DFT results

- Zn3CdS4 (1 1 0) surface (P-43m), terminated by CdZnS2 over S, from the bulk band edges: r2SCAN surface ionization energy 6.21 eV
- ZnBeSi2P4 (0 0 1) surface (I-4), terminated by a half layer of P over BeSi, from the bulk band edges: r2SCAN surface ionization energy 6.07 eV
- Bi2Mg3Te (0 0 1) surface (C2/m): r2SCAN+rVV10 surface ionization energy 4.61 eV
- Zr3O3N2 (0 1 0) surface (Cm), terminated by Zr3O3N2 over Zr3O3N2, from the bulk band edges: r2SCAN surface ionization energy 5.34 eV
- NbLaNaKO5 (1 0 0) surface (P4/nmm), 11.5 Å film: r2SCAN surface ionization energy 4.53 eV
- GeSiS3 (P21/c), sheet, 1 layer: r2SCAN+rVV10 surface ionization energy 6.11 eV
- wurtzite lithium bromide (10-10) surface (P63mc): r2SCAN surface ionization energy 7.38 eV
- α-stannous sulfide (1 0 0) surface: r2SCAN+rVV10 surface ionization energy 4.61 eV; vs lab value: surface ionisation energy = 4.87 eV (orthorhombic (GeS-type, Pnma), (100) face, XPS secondary cut-off)
- tetragonal yttrium orthoniobate (1 0 1) surface, 14.0 Å film: vdW-DF2 surface ionization energy 5.95 eV
- SrZnCr2O8 (R-3), (10-14) surface, ending in O over O, O, O and SrZnCr2, from the bulk band edges: HSE06 surface ionization energy 9.00 eV
- La2TiN3 (Immm), (103) surface: r2SCAN surface ionization energy 2.88 eV
- Cu2KH3Se2O10 (1 1 -2) surface (C2/m), terminated by a half layer of O over O (out of HO2), KSe (out of KCuHSe2O2), O (out of HO2), a half layer of O and Cu, from the bulk band edges: HSE06 surface ionization energy 8.22 eV
- AgAcS2 (01-12) surface (R-3m): r2SCAN+rVV10 surface ionization energy 5.60 eV
- Ni4Hf3Sb4 (1 0 1) surface (I-42m), terminated by Sb over Ni, from the bulk band edges: r2SCAN surface ionization energy 4.88 eV
- VO2 (vanadium(IV) oxide) (Cmcm), (1 1 0)-oriented surface, 14.0 Å film: HSEsol (remark: doubtful: this k-mesh is coarse for a metal) surface ionization energy 5.03 eV
- Sr2AsI (11-20) surface (R-3m), 13.7 Å film: HISS surface ionization energy 3.96 eV
- Cu2GaBS4 (I-4), (102) surface, ending in S over Cu2GaBS2, from the bulk band edges: r2SCAN surface ionization energy 5.46 eV
- AlAuSe2 (1 0 1) surface (P42/m), terminated by Se over AlSe, from the bulk band edges: HSE06 surface ionization energy 6.71 eV
- C3H6KO7P (1 0 1) surface (P212121), terminated by H (out of KH) over H (out of HC), HO2 (out of KHO3), KO (out of KHO3), O, C (out of HC), P, C, H, K (out of KH) and H, from the bulk band edges: r2SCAN+rVV10 surface ionization energy 5.72 eV
- beta-magnesium molybdate (1 1 0) surface: r2SCAN surface ionization energy 7.16 eV
- HgCuAgSiSe4 (0 0 1) surface (I-4), terminated by Ag (out of AgCu) over 2 Se, from the bulk band edges: r2SCAN surface ionization energy 4.84 eV
- MoW2Se2S4 (0001) surface (P-6m2), terminated by S over W, S and Se, from the bulk band edges: HSE06 surface ionization energy 5.52 eV
- C9H7BrCuN3O2 (P-1), (110) surface, ending in CuH over H, from the bulk band edges: HSE06 surface ionization energy 5.45 eV
- NbSr3NaO6 (11-20) surface (R-3c), terminated by 2 Sr over 2 O, from the bulk band edges: r2SCAN surface ionization energy 3.86 eV
- Bi2P4O13 (2 0 -1) surface (C2/c), terminated by O over O and 2 O, from the bulk band edges: HSE06 surface ionization energy 9.51 eV
- mullite-type Al4Bi2O9 (0 1 0) surface: r2SCAN surface ionization energy 5.88 eV
- AlOCl (Pca21), sheet, 1 layer: LDA surface ionization energy 8.11 eV
- Hf3O3N2 (0 1 0) surface (Cmcm), terminated by 2 O over 2 Hf, from the bulk band edges: r2SCAN surface ionization energy 6.43 eV
- C6H2Cl3OTl (2 0 -1) surface (C2/c), terminated by HCl (out of TlHOCl) over C, C, Cl (out of HCl), C, C, H (out of HCl), C, C, TlO (out of TlHOCl) and Cl, from the bulk band edges: HSE06 surface ionization energy 5.88 eV
- GaCoLa2O6 (10-14) surface (R-3), no spin: r2SCAN+U surface ionization energy 6.08 eV
- TaMnBa2O6 (1 1 0) surface (I4/mmm), terminated by MnTaO4 over Ba2O2, from the bulk band edges: r2SCAN+U surface ionization energy 5.47 eV
- B-V2O5 (C2/c), (111) surface: r2SCAN+U+rVV10 surface ionization energy 8.04 eV